First-principles data

r²SCAN predicts that CuNb<sub>3</sub>B<sub>3</sub>(113) (space group Cmcm) has a surface energy γ of 3.1 J m-2. r²SCAN predicts that Th<sub>2</sub>BiN<sub>2</sub> (space group I4/mmm) has a wavelength at the reflectance minimum of 680 nm and a reflectance at the dip minimum of 14 %. GGA-PBEsol gives MgCdZnSe3 (space group Imm2) a mean atomic volume of 25 Å³ per atom. r2SCAN+rVV10 shifted to the HSE06 gap predicts that RbPaS3 (space group Pm-3m) has a refractive index n (λ → ∞) of 2.60, an ε<sub>∞</sub> of 6.77, an index of refraction n for 589 nm light of 3.63, a direct optical absorption onset E<sub>onset</sub> at 1 μm⁻¹ of 2.13 eV, a calculated onset–gap separation (E<sub>onset</sub> − E<sub>gap</sub>) of 0.00 eV and a direct optical absorption onset E<sub>onset</sub> at 10 μm⁻¹ of 2.18 eV. r²SCAN gives the (111) surface of BaZn2Sn2 (space group P4/nmm) a surface energy γ of 0.7 J m-2. r2SCAN+U predicts that ZnCr<sub>2</sub>O<sub>10</sub>P<sub>2</sub> (space group P2<sub>1</sub>/c) has a ΔE<sub>f</sub> of -2.2 eV atom⁻¹. r2SCAN+U predicts that Mn<sub>3</sub>ZnO<sub>7</sub> (space group R-3) has a Zn c-axis RMS displacement at 298 K of 0.079 Å, a r.m.s. amplitude of thermal vibration of Zn transverse to the c-axis at T = 298 K of 0.079 Å, a Mn c-axis RMS displacement at 298 K of 0.080 Å, a r.m.s. amplitude of thermal vibration of Mn transverse to the c-axis at T = 298 K of 0.054 Å, an O c-axis RMS displacement at 298 K of 0.085 Å and a r.m.s. amplitude of thermal vibration of O transverse to the c-axis at T = 298 K of 0.070 Å. r²SCAN predicts that Al<sub>2</sub>EuSi<sub>2</sub> (space group P-3m1) has a mean atomic volume of 21 Å³ per atom. When it is measured, the volume is 21.98 Å³/atom (293 K, diffraction). r²SCAN gives GaInPtCa (space group Cmc2<sub>1</sub>) an interband ε<sub>2</sub> at 0.5 eV of 42, an interband ε<sub>2</sub> at 0.75 eV of 25, an interband ε<sub>2</sub> at 1 eV of 27, an interband ε<sub>2</sub> at 1.25 eV of 23, an interband ε<sub>2</sub> at 1.5 eV of 21 and an interband ε<sub>2</sub> at 2 eV of 15. r2SCAN+rVV10 predicts that Tl<sub>3</sub>AsS<sub>3</sub>(11-20) (space group R3m) has a surface energy γ of 0.4 J m-2. r2SCAN+rVV10 with HSE06 band edges gives Li on Zn's site in Hg3ZnS4 (space group P-43m) (in the growth that favours it most) a defect formation energy at mid-gap of 0.43 eV. r²SCAN predicts that Nb<sub>3</sub>TeS (space group P2<sub>1</sub>/m) has a density of states at the Fermi energy including spin-orbit interaction of 0.57 per eV per atom. r2SCAN + SOC predicts that free carriers (electrons) in TmP (space group Fm-3m) (remark: The undoped crystal's own electrons and holes change the coefficient by 10 μV/K or more up to 10²⁰ per cm³ at 300 K, up to 10²¹ at 600 K and up to 10²¹ at 900 K, and the second set's often at heavier doping and lower temperature too. Those values hang on the overlap, and on giving electrons and holes the same relaxation time. r2SCAN can close a real gap. In the DFT code and without spin-orbit coupling, HSE06 gives these bands no gap) has a (PF/τ)_max (300 K) of 1.9 ×10¹⁰ W/(m K² s), a (PF/τ)_max (600 K) of 7.3 ×10¹⁰ W/(m K² s) and a (PF/τ)_max (900 K) of 15 ×10¹⁰ W/(m K² s). BEEF-vdW predicts that K2CaSnS4 (space group P2/m) has a transverse wave speed c<sub>T</sub> in a polycrystalline solid of 2.869 km/s and a θ<sub>D</sub> from elastic constants of 318.7 K. r²SCAN gives CaAgZnGa2 (space group I-4m2) an average QTAIM atomic volume of Ca of 14.7 Å^3, an average QTAIM atomic volume of Ag of 22.7 Å^3, an average QTAIM atomic volume of Zn of 18.2 Å^3 and an average QTAIM atomic volume of Ga of 21.4 Å^3. r2SCAN + SOC gives Y3WB7 (space group Cmcm) (remark: The undoped crystal's own electrons and holes change the coefficient by 10 μV/K or more up to 10²¹ per cm³ at 300 K, up to 10²¹ at 600 K and up to 10²¹ at 900 K, and the second set's often at heavier doping and lower temperature too. Those values, of which some even have their sign reversed, hang on the overlap, and on giving electrons and holes the same relaxation time. r2SCAN can close a real gap. HSE06 gives these bands no gap) a n<sub>i</sub> at room temperature of 2.8e+20 per cm³, a n<sub>i</sub> at 600 K of 4.6e+20 per cm³ and a n<sub>i</sub> at 900 K of 7.4e+20 per cm³.